Researchers measured YbSi2 (AlB2 type, P6/mmm, Z = 1) and found that its unit cell volume is 50.47 Å³, or 16.82 Å³ per atom.
When CeRu2Ge2 (CeAl2Ga2 type, I4/mmm, 10 atoms per cell) is measured, the unit cell volume is 183.9 Å³, or 18.39 Å³ per atom.
Researchers measured Pa (tetragonal (A26), I4/mmm, 2 atoms per cell) and found that its unit cell volume is 49.79 Å³, or 24.89 Å³ per atom.
When LiFe6Ge4 (R-3m, hexagonal axes, Z = 3, diffraction) is measured, the unit cell volume is 433.3 Å³, or 13.13 Å³ per atom.